| Formula | Symmetry | Case | Theory | Remark | Result | experiment |
|---|---|---|---|---|---|---|
| PtV2Se6 | C2/m | sheet, 2 layers | PBEsol+DMFT | - | Sommerfeld parameter γ 35.820 mJ/(mol K²) | - |
| Al2MgSnSr | Imm2 | - | r2SCAN meta-GGA | - | energy above hull (E_hull) 84 meV per atom; E_coh per atom 3.11 eV per atom; DOS at the Fermi level 0.29 per eV per atom; unrenormalised electronic heat capacity coefficient 3.40 mJ/(mol K²); mass density 3.77 g/cm³; SOC-corrected formation energy -0.317 eV per atom | - |
| Ca3Mg2Zn2 | C2/m | - | r2SCAN meta-GGA | - | energy above hull (E_hull) 49 meV per atom; E_coh per atom 1.95 eV per atom; DOS at the Fermi level 0.64 per eV per atom; unrenormalised electronic heat capacity coefficient 10.50 mJ/(mol K²); mass density 2.63 g/cm³ | - |
| Ni2YZr | P21/m | - | r2SCAN meta-GGA | - | energy above hull (E_hull) 7 meV per atom; E_coh per atom 5.19 eV per atom; DOS at the Fermi level 0.68 per eV per atom; unrenormalised electronic heat capacity coefficient 6.40 mJ/(mol K²); mass density 6.78 g/cm³ | - |
| CuNi4Zr | F-43m | - | PBEsol+DMFT | - | Sommerfeld parameter γ 12.600 mJ/(mol K²) | - |
| Cu2GeS3 | Imm2 | - | PET-OMAD-S (machine-learned potential) | - | lowest optical phonon frequency at Γ (imaginary shown as negative) 68.62 cm-1; orientation-averaged linear thermal expansion coefficient α_L(300 K) 8.618 ppm/K; macroscopic Grüneisen parameter at 300 K 1.018; isobaric heat capacity C_p at T = 300 K 136.80 J/(mol K); entropy at 298.15 K 187.86 J/(mol K) | Cu2GeS3 (Cc): standard entropy = 189 J/(mol K) (298 K, EMF); Cu2GeS3 (high-temperature cubic, F-43m): linear thermal expansion coefficient = 7.2 10⁻⁶/K (polycrystal); Cu2GeS3 (high-temperature, F-43m): heat capacity = 151 J/(mol K) (300 K) |
| CdMnO2 | R-3m | element: O | r²SCAN+U, harmonic, at constant volume | - | harmonic isochoric heat capacity at 298 K from r2SCAN with a Hubbard U correction 87.6 J/(mol K) | - |
| PuH2CP2O6 | C2/m | - | r2SCAN meta-GGA | - | heat capacity at 50 K and constant volume 28 J/(mol K); heat capacity at 100 K and constant volume 70 J/(mol K); heat capacity at 200 K and constant volume 130 J/(mol K); heat capacity at 298 K and constant volume 170 J/(mol K); heat capacity at 600 K and constant volume 236 J/(mol K); heat capacity at 1000 K and constant volume 266 J/(mol K) | - |
| NV8 | P42/mnm | - | r2SCAN meta-GGA | - | heat capacity at 50 K and constant volume 21.6 J/(mol K); heat capacity at 100 K and constant volume 90.0 J/(mol K); heat capacity at 200 K and constant volume 164.7 J/(mol K); heat capacity at 298 K and constant volume 191.7 J/(mol K); heat capacity at 600 K and constant volume 215.1 J/(mol K); heat capacity at 1000 K and constant volume 221.4 J/(mol K) | - |
| BCaNi4 | P6/mmm | - | r2SCAN meta-GGA | - | energy above hull (E_hull) 0.0 meV per atom; E_coh per atom 4.76 eV per atom; DOS at the Fermi level 0.52 per eV per atom; unrenormalised electronic heat capacity coefficient 7.32 mJ/(mol K²); mass density 6.48 g/cm³ | - |
| GaInMn4 | Cmmm | - | PBEsol+DMFT | - | Sommerfeld parameter γ 29.664 mJ/(mol K²) | - |
| anorpiment (arsenic(III) sulfide) (As2S3) | P-1 | - | r²SCAN+rVV10 | - | vibrational entropy at 50 K 24.5 J/(mol K); vibrational entropy at 100 K 60.0 J/(mol K); vibrational entropy at 200 K 119.0 J/(mol K); vibrational entropy at 298 K 161.5 J/(mol K); vibrational entropy at 600 K 244.0 J/(mol K); vibrational entropy at 1000 K 306.5 J/(mol K) | As2S3 (P21/c): standard entropy = 163.6 J/(mol K) (298.15 K, evaluated compilation) |
| In3Mg2MnS8 | C2/m | - | r2SCAN meta-GGA | - | heat capacity at 50 K and constant volume 74 J/(mol K); heat capacity at 100 K and constant volume 181 J/(mol K); heat capacity at 200 K and constant volume 284 J/(mol K); heat capacity at 298 K and constant volume 316 J/(mol K); heat capacity at 600 K and constant volume 340 J/(mol K); heat capacity at 1000 K and constant volume 346 J/(mol K) | - |
| Pd3AuB | C2/m | - | r2SCAN meta-GGA | - | energy above hull (E_hull) 32 meV per atom; E_coh per atom 4.58 eV per atom; DOS at the Fermi level 0.32 per eV per atom; unrenormalised electronic heat capacity coefficient 3.75 mJ/(mol K²); mass density 12.27 g/cm³; SOC-corrected formation energy -0.190 eV per atom | - |
| B2CoFeSc | I-4m2 | - | r2SCAN meta-GGA | - | energy above hull (E_hull) 138 meV per atom; E_coh per atom 5.65 eV per atom; DOS at the Fermi level 0.38 per eV per atom; unrenormalised electronic heat capacity coefficient 4.50 mJ/(mol K²); mass density 5.86 g/cm³ | - |
| TaW6Co | P4/mmm | - | PBEsol+DMFT | - | Sommerfeld parameter γ 37.328 mJ/(mol K²) | - |
| O6PtSr2Zn | R-3 | - | r2SCAN meta-GGA | - | vibrational entropy at 50 K 23 J/(mol K); vibrational entropy at 100 K 76 J/(mol K); vibrational entropy at 200 K 176 J/(mol K); vibrational entropy at 298 K 253 J/(mol K); vibrational entropy at 600 K 410 J/(mol K); vibrational entropy at 1000 K 533 J/(mol K) | - |
| pyrochlore calcium pyrotantalate (Ca2Ta2O7) | - | element: Ca | r²SCAN, harmonic, at constant volume | - | r2SCAN harmonic phonon heat capacity at 298 K 214 J/(mol K) | - |
| Ba4O6Pt | R-3c | - | r2SCAN meta-GGA | - | heat capacity at 50 K and constant volume 67 J/(mol K); heat capacity at 100 K and constant volume 131 J/(mol K); heat capacity at 200 K and constant volume 206 J/(mol K); heat capacity at 298 K and constant volume 238 J/(mol K); heat capacity at 600 K and constant volume 264 J/(mol K); heat capacity at 1000 K and constant volume 271 J/(mol K) | - |
| AlAu3Ca2Ge4 | P-4m2 | - | r2SCAN meta-GGA | - | energy above hull (E_hull) 86 meV per atom; E_coh per atom 3.83 eV per atom; DOS at the Fermi level 0.23 per eV per atom; unrenormalised electronic heat capacity coefficient 5.5 mJ/(mol K²); mass density 8.16 g/cm³; SOC-corrected formation energy -0.489 eV per atom | - |
| Ir2Pt2Rh | C2/m | - | r2SCAN meta-GGA | - | energy above hull (E_hull) 53 meV per atom; E_coh per atom 6.18 eV per atom; DOS at the Fermi level 1.14 per eV per atom; unrenormalised electronic heat capacity coefficient 13.45 mJ/(mol K²); mass density 20.08 g/cm³; SOC-corrected formation energy 0.027 eV per atom | - |
| SrCa2Zn2 | P4/mbm | - | r2SCAN meta-GGA | - | energy above hull (E_hull) 37 meV per atom; E_coh per atom 1.95 eV per atom; DOS at the Fermi level 0.66 per eV per atom; unrenormalised electronic heat capacity coefficient 7.75 mJ/(mol K²); mass density 3.25 g/cm³ | - |
| NaC2O3N2H3 | P21/m | - | r2SCAN meta-GGA | - | heat capacity at 50 K and constant volume 30 J/(mol K); heat capacity at 100 K and constant volume 67 J/(mol K); heat capacity at 200 K and constant volume 106 J/(mol K); heat capacity at 298 K and constant volume 134 J/(mol K); heat capacity at 600 K and constant volume 194 J/(mol K); heat capacity at 1000 K and constant volume 229 J/(mol K) | - |
| silver indium selenide (AgInSe2) | R3m | element: Ag | r²SCAN+rVV10, harmonic, at constant volume | - | r2SCAN harmonic phonon heat capacity at 298 K 96.8 J/(mol K) | - |
| glassy Si19.2B17O63.8 | - | - | r²SCAN+rVV10 | a learned potential made the glass; the cells have voids | vibrational entropy S_vib at 300 K 1.67 k_B per atom; zero-point energy (ZPE) 116 meV per atom | - |
| Al2B28Ga | P1 | - | r2SCAN meta-GGA | - | energy above hull (E_hull) 7 meV per atom; E_coh per atom 5.93 eV per atom; DOS at the Fermi level 0.03 per eV per atom; unrenormalised electronic heat capacity coefficient 2.2 mJ/(mol K²); mass density 2.90 g/cm³ | - |
| B3NbY | P21/m | - | r2SCAN meta-GGA | - | energy above hull (E_hull) 7 meV per atom; E_coh per atom 6.57 eV per atom; DOS at the Fermi level 0.24 per eV per atom; unrenormalised electronic heat capacity coefficient 2.80 mJ/(mol K²); mass density 5.83 g/cm³ | - |
| Ba2CuGa | P21/m | - | r2SCAN meta-GGA | - | energy above hull (E_hull) 26 meV per atom; E_coh per atom 2.94 eV per atom; DOS at the Fermi level 0.58 per eV per atom; unrenormalised electronic heat capacity coefficient 5.48 mJ/(mol K²); mass density 5.15 g/cm³ | - |
| Ca5Si2N6 | C2/m | - | r2SCAN meta-GGA | - | vibrational entropy at 50 K 13 J/(mol K); vibrational entropy at 100 K 55 J/(mol K); vibrational entropy at 200 K 151 J/(mol K); vibrational entropy at 298 K 235 J/(mol K); vibrational entropy at 600 K 425 J/(mol K); vibrational entropy at 1000 K 581 J/(mol K) | - |
| RuSi | C2/m | - | r2SCAN meta-GGA | - | vibrational entropy at 50 K 2.0 J/(mol K); vibrational entropy at 100 K 10.8 J/(mol K); vibrational entropy at 200 K 31.8 J/(mol K); vibrational entropy at 298 K 48.4 J/(mol K); vibrational entropy at 600 K 81.0 J/(mol K); vibrational entropy at 1000 K 106.0 J/(mol K) | - |
| In2Pd6Te | P-62m | - | r2SCAN meta-GGA | - | energy above hull (E_hull) 65 meV per atom; E_coh per atom 3.96 eV per atom; DOS at the Fermi level 0.22 per eV per atom; unrenormalised electronic heat capacity coefficient 4.77 mJ/(mol K²); mass density 10.6 g/cm³; SOC-corrected formation energy -0.434 eV per atom | - |
| Ga3S6Sc | P-31c | - | first-order quasi-harmonic phonons in HSE06 (with r²SCAN's k-mesh correction) | - | α_L (directional avg., 300 K, HSE06) 11.5 ppm/K; mean linear thermal expansion coefficient from 300 to 1000 K calculated with HSE06 12.3 ppm/K; HSE06 Grüneisen parameter γ at 300 K 0.37; (∂P/∂T)_V at 300 K (HSE06) 0.46 MPa/K; B_Reuss at 300 K from HSE06 13.1 GPa; specific heat at constant pressure at 300 K calculated with HSE06 223 J/(mol K) | - |